First-principles data

Calculations on α-FSY (P4/nmm, #129) with Boltzmann equation in r2SCAN yield an off-diagonal share of the lattice thermal conductivity at 300 K from r2SCAN Boltzmann transport of 5 %, an avg. lattice thermal conductivity (LTC) at 300 K with the r2SCAN meta-GGA of 5.47 W/(m·K), a κL anisotropy (max/min) at 300 K from the r²SCAN phonon BTE of 1.30 and a minimum principal component of κph(300 K) from the BTE at the r²SCAN level of 4.56 W/(m·K).
Calculations on rhombohedral HfHgSe2 (R-3m, #166) with r2SCAN meta-GGA yield a formation energy of -1.14 eV atom⁻¹.
With r2SCAN meta-GGA, we obtain for orthorhombic Cs2Te (Pnma, #62) a theoretical Eg^dir of 2.29 eV. In the lab, Cs2Te (Pnma) shows a band gap of 3.3 eV.
Calculations on Sc2OCl (P-3m1) with HSE06+D3 yield a volumetric mass density of 3.72 g/cm^3.
Calculations on Li2Mn13Ge5 (R3m) with DFT (PBE) yield a V/N of 12.1 Å³ per atom.
Calculations on ScB2 (P6/mmm) (on the lattice of YB2) with DFT-LDA yield a Debye temperature from elastic constants of 919.3 K. When unstrained ScB2 (P6/mmm) is measured, the Debye temperature is 790 K (calorimetric).
Calculations on CrB-type BNi with r2SCAN meta-GGA yield a minimum over directions of the r2SCAN phonon-limited resistivity ρ at 300 K of 8.35 uOhm cm, a resistivity anisotropy ρ_max/ρ_min (r2SCAN) of 1.44, a Ziman resistivity ρe-ph at T = 77 K (r²SCAN) of 0.84 uOhm cm, a r2SCAN phonon-limited TCR at 300 K of 0.44 % per K, a Drude transport lifetime τtr at T = 300 K of 19.3 fs and an unscreened plasma frequency ωp from the r²SCAN functional of 5.11 eV.
With HSE06 hybrid DFT, we obtain for trigonal O4Ra2Si (P3m1, #156) a theoretical bandgap of 2.75 eV.
With r2SCAN meta-GGA, we obtain for hexagonal IrPt (P-6m2, #187) a formation energy of 0.20 eV atom⁻¹.
Calculations on tetragonal CuF5Rb2 (P4/mmm, #123) with r2SCAN meta-GGA yield a maximum atomic magnetic moment μ_max of 1.15 μ_B, a μ_0M_s of 0.00 T and an energy gain of the FM state over the most stable alternative spin configuration of -175 meV per magnetic atom.
Calculations on monoclinic Cl6CuK2Na (P21/c, #14) with r2SCAN+rVV10 yield a volumetric mass density of 2.59 g/cm^3 and a crystal binding energy relative to isolated atoms of 3.09 eV atom⁻¹.
Calculations on tetragonal Al3Li5P2Si2 (P42/nmc, #137) with a calculation of effective masses (r2SCAN on HSE06's structure, without spin-orbit coupling) yield a smallest principal effective mass of holes of 0.34 m₀, a hole effective mass in the heaviest direction of 1.34 m₀, a VB1–VB2 splitting at the VBM of 0.00 eV, a minimum energy separation to the next conduction band for states near the CBM of 0.00 eV, a smallest separation ΔE_min to the next band for near-edge hole states of 0.00 eV and an energy separation between the CBM and the opposite-spin conduction band edge of 0.00 eV.
Calculations on rhombohedral Cu3Mg2Zn (R-3m, #166) (wavelength: 633, thickness: 10) with PBE, for the best-conducting or the mean polarisation yield an energy of the first plasmon for the polarisation of highest conductivity or averaged over polarisations of 11.58 eV.
Calculations on tetragonal KMnO4 (I41/a, #88) with DFT (PBE) yield a V/N of 17.2 Å³ per atom. As measured, KMnO4 (Pnma) has a volume of 16.20 Å³/atom (diffraction).
With HSE06 hybrid DFT, we obtain for rhombohedral H6LiNa2Sc (R3, #146) a theoretical bandgap of 3.73 eV.
Calculations on Mg4SnSi3N8 (P3m1) with DFT (PBEsol) yield a Debye temperature from elastic constants of 651.8 K.